Calculated properties

Y3BiSe6 (Pm, no. 6) by r2SCAN+rVV10 => theoretical density 6.28 g/cm³, energy relative to competing phases 30 meV/atom, cohesive energy (E_coh) 4.90 eV atom⁻¹
Rb2AgFeF6 (Fm-3m, no. 225) by r2SCAN+U => enthalpy of formation -2.58 eV atom⁻¹
GaAlN2 (P3m1) by optB88-vdW => lowest Γ-point phonon frequency excluding acoustic modes (imaginary reported as negative) 184.5 cm-1
Na2ScIO6 (R-3) by r²SCAN => theoretical energy band gap 3.08 eV
Sn4S7Se (Cm), sheet, 1 layer by PBE+D3 => cleaving energy 0.32 J/m2
KSrHg2 (Fm-3m, no. 225) by r2SCAN, from the optical spectrum => ω_p,intra 5.39 eV
ordered Na0.5Li0.5BeF3 (P4_32_12, no. 96) by r²SCAN => net magnetic moment μ 0.00 Bohr magnetons per atom
CaSiO3 (R-3c, no. 167) by rSCAN => volume 13.6 Å³ per atom [experiment: CaSiO3 (P-1): volume = 13.36 Å³/atom (diffraction)]
rock-salt MgS (Fm-3m, no. 225) by LDA => average ε_∞ 5.597, static refractive index n(0) averaged over directions 2.366, double refraction (n_e − n_o) 0.000 [experiment: electronic permittivity = 5.1 (rock salt), refractive index = 2.271 (at 589 nm, 298 K)]
AgIrF6 (P42/mcm) by PBE => enthalpy of formation -1.40 eV atom⁻¹
MgFe2F7 (P-1, no. 2) by r2SCAN+U => enthalpy of formation -2.94 eV atom⁻¹
MoPt2Si3 (Pmc2_1, no. 26) by PBE => rigidity modulus 93 GPa, Young's modulus (Y) 240 GPa
scheelite-type NaO4I (I4_1/a, no. 88) by PBEsol => second-order elastic constant C33 49.62 GPa, second-order elastic constant C44 13.95 GPa, ν (Hill average) 0.281, longitudinal wave velocity of the polycrystalline aggregate 3.497 km/s, v_t (polycrystal) 1.930 km/s, Debye temperature Θ_D from the average sound velocity 265.4 K
Ni3P (R3, no. 146) by r²SCAN => volume 10.8 Å³ per atom [experiment: Ni3P (I-4): volume = 10.98 Å³/atom (diffraction)]
InN by PBEsol => B_0 135 GPa [experiment: bulk modulus = 125.5 GPa (wurtzite, X-ray diffraction)]
ordered MoSe0.5S1.5 (P2_1/m, no. 11) by r2SCAN+rVV10 => volume 18.8 Å³ per atom
BiSc3SeTe5 (Cm, no. 8), two-dimensional (2D) nanosheet, number of layers: 1 by LDA => cleaving energy 0.27 J/m2
Al2SnAs2Se (R3m, no. 160) by r²SCAN => enthalpy of formation -0.49 eV atom⁻¹
MnTeO3 (Pnma, no. 62) by r2SCAN+U => net magnetic moment μ 0.00 Bohr magnetons per atom
ScMn4P2 (P4_2/mnm, no. 136), double counting: fixed, kelvin: 600 by PBEsol+DMFT at 600 K with a fixed double counting, paramagnetic => paramagnetic DMFT band gap 0.0 eV, effective mass enhancement from dynamical mean-field theory 2.7, DMFT Sommerfeld coefficient C_el/T per formula unit 56.2 mJ/(mol K²), maximum single-axis long-lived local moment of the paramagnetic phase from DMFT 1.3 Bohr magnetons, maximum DMFT instantaneous local moment √⟨m_z²⟩ 2.42 Bohr magnetons
Li3Au (Fm-3m, no. 225), -1.5% axial strain in the [001] direction by r²SCAN => volume 15.3 Å³ per atom [experiment: unstrained Li3Au (Fm-3m): volume = 15.64 Å³/atom (diffraction)]
B1 SrO by PBE => VRH shear modulus G 55.39 GPa, Young's modulus (Voigt–Reuss–Hill average) 136.5 GPa, second-order elastic constant C11 160.8 GPa, second-order elastic constant C12 46.95 GPa, second-order elastic constant C44 54.39 GPa [experiment: shear modulus = 58.7 GPa, Young's modulus = 143 GPa (cubic, polycrystal, 293 K, isotropic average from single-crystal data), C11 = 173 GPa (NaCl type, single crystal, 298 K, adiabatic), C12 = 43.5 GPa (rock salt, single crystal), C44 = 59 GPa (cubic, single crystal, 300 K)]
FePt2Ni4 (R-3m, no. 166) by SevenNet-l3i5 (machine-learned potential) => enthalpy of formation 0.06 eV atom⁻¹
C14 HfAl2 (P63/mmc) by r²SCAN => net magnetic moment μ 0.00 Bohr magnetons per atom
Ga2AlN3 (I-4m2, no. 119) by PBE => theoretical energy band gap 2.14 eV [experiment: Ga2AlN3 (alloy, P63mc): band gap = 4.09 eV (film, photoluminescence peak)]
GaBPSb (P3m1, no. 156) by PBEsol => enthalpy of formation -0.02 eV atom⁻¹
LiMgB (P6_3/mmc, no. 194) by r²SCAN => theoretical density 1.57 g/cm³, energy relative to competing phases 33 meV/atom, cohesive energy (E_coh) 3.28 eV atom⁻¹, DOS at the Fermi level 0.21 per eV per atom
Eu2NbMoN4 (Pmma, no. 51) by PBE => rigidity modulus 122 GPa, Young's modulus (Y) 305 GPa
LiGeI3 (P3m1, no. 156) by r2SCAN+rVV10 => exfoliation energy per unit area 16.3 meV/Å^2
NbB2 (R-3m, no. 166) by r²SCAN => net magnetic moment μ 0.00 Bohr magnetons per atom
rosiaite (PbSb2O6) by HSE06@PBE => theoretical energy band gap 3.06 eV [experiment: optical gap = 3.54 eV (taking the edge as indirect, at an unstated temperature, by diffuse reflectance, on a powder)]
YCuSi (P6_3/mmc, no. 194) by LDA => net magnetic moment μ 0.00 Bohr magnetons per atom